Simulation summary

| formula | symmetry | system | method | result | experiment |
|---|---|---|---|---|---|
| tetragonal Al3Cu2Pd | #123 | - | r2SCAN | energy above hull 28 meV/atom; cohesive energy 4.22 eV/atom; states at Fermi level 0.22 per eV per atom; unenhanced Sommerfeld coefficient 3.18 mJ/(mol K²); density 6.52 g/cm³ | - |
| orthorhombic Sr2LiNH2 | #62 | - | r2SCAN | isochoric heat capacity (50 K) 23.4 J/(mol K); isochoric heat capacity (100 K) 50.4 J/(mol K); isochoric heat capacity (200 K) 86.4 J/(mol K); isochoric heat capacity (298 K) 108.6 J/(mol K); isochoric heat capacity (600 K) 135.6 J/(mol K); isochoric heat capacity (1000 K) 144.0 J/(mol K) | - |
| tetragonal CoHf2Si2 | #127 | - | r2SCAN | energy above hull 96 meV/atom; cohesive energy 6.10 eV/atom; states at Fermi level 0.09 per eV per atom; unenhanced Sommerfeld coefficient 1.10 mJ/(mol K²); density 10.18 g/cm³; formation energy with spin-orbit coupling -0.747 eV/atom | - |
| D022 Al3Nb(100) | #139 | slab thickness = 3.8 Å | PBEsol+DMFT | electronic heat capacity coefficient γ 11.816 mJ/(mol K²) | - |
| SnTe5 | C2/m | - | r2SCAN+rVV10 | energy above hull 60 meV/atom; cohesive energy 2.70 eV/atom; states at Fermi level 0.21 per eV per atom; unenhanced Sommerfeld coefficient 2.88 mJ/(mol K²); density 6.33 g/cm³; formation energy with spin-orbit coupling -0.033 eV/atom | - |
| hexagonal CoGe | #191 | - | PBEsol+DMFT | electronic heat capacity coefficient γ 2.110 mJ/(mol K²) | - |
| InHf3C2 MAX phase | - | - | r2SCAN | energy above hull 0.0 meV/atom; cohesive energy 7.05 eV/atom; states at Fermi level 0.23 per eV per atom; unenhanced Sommerfeld coefficient 3.30 mJ/(mol K²); density 11.74 g/cm³; formation energy with spin-orbit coupling -0.937 eV/atom | - |
| cubic Cd4Rb3F12 | #229 | - | r2SCAN | energy above hull 10 meV/atom; cohesive energy 3.43 eV/atom; states at Fermi level 0.31 per eV per atom; unenhanced Sommerfeld coefficient 14.1 mJ/(mol K²); density 4.67 g/cm³ | - |
| rhombohedral NbMn3Na4S8 | #166 | - | r2SCAN | energy above hull 29 meV/atom; cohesive energy 3.95 eV/atom; states at Fermi level 0.37 per eV per atom; unenhanced Sommerfeld coefficient 13.8 mJ/(mol K²); density 3.29 g/cm³ | - |
| PtCo3 | Pm-3m | -1.6% biaxial strain in the (110) plane | PBEsol+DMFT | electronic heat capacity coefficient γ 54.20 mJ/(mol K²) | - |
| tetragonal Ag2Pd5Cr | #139 | - | r2SCAN | energy above hull 11 meV/atom; cohesive energy 3.82 eV/atom; states at Fermi level 0.79 per eV per atom; unenhanced Sommerfeld coefficient 14.88 mJ/(mol K²); density 10.8 g/cm³ | - |
| FeRh2O6 | P-31m | - | r2SCAN+U | energy above hull 137 meV/atom; states at Fermi level 0.39 per eV per atom; unenhanced Sommerfeld coefficient 8.19 mJ/(mol K²); density 6.36 g/cm³ | - |
| Sc5Pb3 | P63/mcm | - | r2SCAN | energy above hull 0.0 meV/atom; cohesive energy 4.17 eV/atom; states at Fermi level 0.57 per eV per atom; unenhanced Sommerfeld coefficient 10.64 mJ/(mol K²); density 7.24 g/cm³; formation energy with spin-orbit coupling -0.613 eV/atom | formation enthalpy -490.4 kJ/mol (high-temperature direct synthesis calorimetry) |
| monoclinic Al8Mo3 | #12 | - | r2SCAN | energy above hull 0.0 meV/atom; cohesive energy 4.52 eV/atom; states at Fermi level 0.04 per eV per atom; unenhanced Sommerfeld coefficient 1.0 mJ/(mol K²); density 5.10 g/cm³ | density 5.049 g/cm³ (monoclinic, phase stable above 1403 K, X-ray) |
| tetragonal Al2CoIr | #123 | - | PBEsol+DMFT | electronic heat capacity coefficient γ 4.884 mJ/(mol K²) | - |
| Mn3FeGe2 | Ibam | - | r2SCAN, harmonic, at constant volume | harmonic heat capacity at 298 K by r2SCAN 139.8 J/(mol K) | - |
| orthorhombic Rh2La3Ge3 | #63 | - | r2SCAN | energy above hull 61 meV/atom; cohesive energy 5.21 eV/atom; states at Fermi level 0.61 per eV per atom; unenhanced Sommerfeld coefficient 11.44 mJ/(mol K²); density 7.58 g/cm³ | - |
| hexagonal TiCs2Ge3O9 | #176 | - | r2SCAN | isochoric heat capacity (50 K) 74 J/(mol K); isochoric heat capacity (100 K) 146 J/(mol K); isochoric heat capacity (200 K) 236 J/(mol K); isochoric heat capacity (298 K) 285 J/(mol K); isochoric heat capacity (600 K) 344 J/(mol K); isochoric heat capacity (1000 K) 362 J/(mol K) | - |
| cubic GaHfNi2 | #225 | - | r2SCAN | vibrational entropy (50 K) 16.4 J/(mol K); vibrational entropy (100 K) 52.0 J/(mol K); vibrational entropy (200 K) 108.8 J/(mol K); vibrational entropy (298 K) 146.0 J/(mol K); vibrational entropy (600 K) 214.0 J/(mol K); vibrational entropy (1000 K) 264.8 J/(mol K) | - |
| BeZnSi2P4 | I-4 | - | r2SCAN, harmonic, at constant volume | harmonic heat capacity at 298 K by r2SCAN 158.4 J/(mol K) | - |
| orthorhombic Sn2MgBa | #62 | - | r2SCAN | energy above hull 52 meV/atom; cohesive energy 3.14 eV/atom; states at Fermi level 0.16 per eV per atom; unenhanced Sommerfeld coefficient 1.56 mJ/(mol K²); density 5.21 g/cm³; formation energy with spin-orbit coupling -0.572 eV/atom | - |
| trigonal AlV8Ta3 | #156 | - | r2SCAN | energy above hull 111 meV/atom; cohesive energy 5.47 eV/atom; states at Fermi level 1.07 per eV per atom; unenhanced Sommerfeld coefficient 30.2 mJ/(mol K²); density 9.18 g/cm³; formation energy with spin-orbit coupling -0.074 eV/atom | - |
| hexagonal Sn4Zr5 | #193 | - | r2SCAN | vibrational entropy (50 K) 32.4 J/(mol K); vibrational entropy (100 K) 113.4 J/(mol K); vibrational entropy (200 K) 240.3 J/(mol K); vibrational entropy (298 K) 324.0 J/(mol K); vibrational entropy (600 K) 477.9 J/(mol K); vibrational entropy (1000 K) 591.3 J/(mol K) | - |
| Mo3Sb7 | Im-3m | - | r2SCAN | isochoric heat capacity (50 K) 92 J/(mol K); isochoric heat capacity (100 K) 178 J/(mol K); isochoric heat capacity (200 K) 227 J/(mol K); isochoric heat capacity (298 K) 239 J/(mol K); isochoric heat capacity (600 K) 247 J/(mol K); isochoric heat capacity (1000 K) 248 J/(mol K) | - |